Calculated properties

Crystal  Symmetry  Case  observed  Functional  Result
Zn2BaSi2  I4/mmm, no. 139  keeping the BaMg2Si2 lattice  -  PBEsol  average nearest-neighbor distance 2.839 angstrom; mean distance between the zinc site and the 4 closest atoms 2.704 angstrom
WSiI2Cl5  P21/m, no. 11  -  -  r2SCAN+U+rVV10  ρ 3.68 g/cm³
rhombohedral aluminum carbide  R-3m, no. 166  uniaxially strained by +0.8% along [0001]  unstrained Al4C3 (R-3m): volume 11.42 Å³/atom (diffraction)  LDA  mean atomic volume 11.3 Å3/atom
epsilon-hafnium dihydride  I4/mmm, no. 139  -  formation enthalpy -142 kJ/mol (H2 reaction calorimetry at 334 K)  r2SCAN  formation enthalpy -0.53 eV/atom
In3BeZr5  P63/mcm, no. 193  -  -  r2SCAN  ρ 7.08 g/cm³; formation energy with respect to competing phases 16 meV/atom; cohesive energy 4.74 eV/atom
TaInOCl4  C2, no. 5  -  -  r2SCAN+rVV10  mean atomic volume 23.5 Å3/atom
GaNi3Y3  Cmcm, no. 63  -  -  r2SCAN+rVV10  transport spin polarization (negative if minority spins dominate) 0.0 %; rms Fermi velocity 2.93 10⁵ m/s; smallest principal value of the plasma frequency tensor 2.34 eV; ρλ product 19.0 10⁻¹⁶ Ω m²; ρ × λ (best axis) 13.3 10⁻¹⁶ Ω m²; ρλ figure of merit along the least favorable axis 24.5 10⁻¹⁶ Ω m²
LiBa2Mg2N3  P63/mmc  gap: HSE06, wavelength: 589, thickness: 50  -  r2SCAN with independent particles and HSE06's gap, at long wavelengths  independent-particle refractive index in the long-wavelength limit 2.48; zero-frequency birefringence at the independent-particle level 0.216
Al2Si2O5F4  Cm  -  -  DD-r2SCANH  calculated VBM–CBM gap 11.58 eV
Zn3PoBr4  Cm, no. 8  -  -  r2SCAN+rVV10  Fröhlich αe 1.26; Fröhlich polaron binding energy for electrons 24.5 meV; Fröhlich coupling constant for holes 2.18; large hole polaron binding energy 44.9 meV; ⟨ħω_LO⟩ 19 meV; static relative permittivity εs entering the polaron model 7.9
Tl3SbSe3  R3m, no. 160  -  -  optB86b-vdW  ρ 7.36 g/cm³; formation energy with respect to competing phases 130 meV/atom
zinc-blende BP  F-43m  -  BP (F-43m): smallest direct gap 4.25 eV (film, photo- and electroreflectance)  GW (G0W0 from LDA)  calculated direct band gap 4.297 eV
lithium manganese borate (LiMnBO3)  Cc, no. 9  -  -  r2SCAN+U  ρ 3.23 g/cm³; formation energy with respect to competing phases 51 meV/atom
Zn3Li4O5  C2, no. 5  temperature: 300, carriers: holes, doping: 19  -  AMSET in r2SCAN  hole mobility at 300 K (AMSET) 9 cm²/(V s); p-type Seebeck coefficient S (10¹⁹ cm⁻³, 300 K, AMSET) 362 μV K⁻¹; maximum p-type power factor at 300 K from AMSET 12.1 μW/(cm K²)
rhombohedral antimony  -  at 0.5 GPa  Sb (A7, alpha-arsenic type, R-3m) at ambient pressure: a = 4.3, c = 11.252 Å; Sb (hexagonal, R-3m) at ambient pressure: density 6.69 g/cm³ (293 K)  PBEsol  cell length a 4.312 angstrom; c-axis lattice parameter 11.00 angstrom; ρ 6.846 g/cm³; average nearest-neighbor distance 2.921 angstrom; minimum first-shell distance around Sb 2.921 angstrom; d_max from Sb to its first coordination shell 2.921 angstrom
CoLiCl4  P2/c, no. 13  -  -  r2SCAN+rVV10  formation enthalpy -1.26 eV/atom
sodium telluride (Na2Te)  Fm-3m, no. 225  uniaxially strained by -0.8% along [110]  -  PBEsol  B0 21 GPa
2H-silver gallium oxide  -  -  AgGaO2 (α, delafossite, R-3m): band gap 2.38 eV  LDA  calculated VBM–CBM gap 0.70 eV
BaAsO2I  Ama2, no. 40  -  -  r2SCAN+rVV10  pressure derivative of the average refractive index (dn/dP) 24.08 10⁻³ per GPa; max. stress optical coefficient (SOC) 14.69 per TPa; maximum acousto-optic figure of merit M2 for longitudinal waves 28.9 10⁻¹⁵ s³/kg; largest Brillouin scattering figure of merit n⁷p²/ρv 659.4 10⁻⁹ m² s/kg
AgCo2W  P4/mmm, no. 123  -  -  MACE-MPA-0 (machine-learned potential)  isotropic shear modulus μ (Hill approximation) 74.22 GPa; VRH-averaged elastic modulus E 199.1 GPa; elastic stiffness coefficient c11 298.7 GPa; elastic stiffness coefficient c12 112.6 GPa; elastic stiffness coefficient c13 203.9 GPa; elastic stiffness coefficient c33 271.3 GPa
Mg3NF3  Pm-3m, no. 221  -  -  r2SCAN+rVV10  self-trapping energy EST of a hole 1.03 eV; hole polaron level above the VBM 2.54 eV
In5Te6Cl3  Pm, no. 6  -  -  HSE06  calculated minimum direct band gap 1.41 eV
TcMgLa2O6  P21/c, no. 14  -  -  r2SCAN  mean atomic volume 12.5 Å3/atom
Al2InP3  P3m1, no. 156  uniaxially strained by -1% along [1-100]  -  PBE  static k value 11.5
MoWS2Se2  Pm, no. 6  +1% (001) biaxial strain  -  PET-OMAD-S+D3(BJ) (machine-learned potential)  ΔE vs. the undeformed cell 3.004 meV/atom; average in-plane stress (σxx + σyy)/2 (tensile > 0) 2.693 GPa
Al2CuIr  P4/mmm, no. 123  -  -  LDA  elastic-constant Debye temperature TD 414.4 K
AlY2Lu  P4/mmm, no. 123  -  -  PBEsol  ρ 6.20 g/cm³; total DOS at the Fermi energy 1.12 per eV per atom
YKS2  R-3m, no. 166  at 6 GPa  YKS2 (R-3m) at ambient pressure: volume 25.54 Å³/atom (293 K, diffraction)  PET-OMat-S+D3(BJ) (machine-learned potential)  mean atomic volume 22.7 Å3/atom
tin monoselenide (SnSe)  Pnma, no. 62  keeping the GeSe lattice  -  LDA  DOS within ~0.4 eV of EF 0.095 states/eV per atom
NaCl-type strontium telluride  -  +1.6% (001) biaxial strain  unstrained SrTe (Fm-3m): smallest direct gap 3.6 eV (optical spectroscopy)  HSE06@PBE  calculated VBM–CBM gap 2.46 eV
Bi2Sb4Se3Te6  C2/m, no. 12  2D sheet, 2-layer-thick film  -  PBE+D3(BJ)  energy of cleavage 0.43 J m⁻²
In2Se3  C2/m  temperature: 300  In2Se3 (α): thermal conductivity 1.05 W/(m K) (300 K)  Boltzmann equation in PET-MAD, on a structure that the potential relaxed and DFT didn't  average lattice thermal conductivity at 300 K from the Boltzmann transport equation with a machine-learned potential 1.07 W/m-K; phonon thermal conductivity in the direction of highest conductivity at 300 K from Boltzmann transport calculations with an ML potential 1.20 W/m-K; Boltzmann-transport lattice thermal conductivity κl along the poorest-conducting direction at 300 K from a machine-learned force field 0.95 W/m-K; κph anisotropy ratio (max/min, 300 K, MLFF + BTE) 1.27; isotopically pure mean κL at 300 K (MLIP, BTE) 1.07 W/m-K; avg. phonon linewidth/frequency (300 K, BTE, ML potential) 4.6 %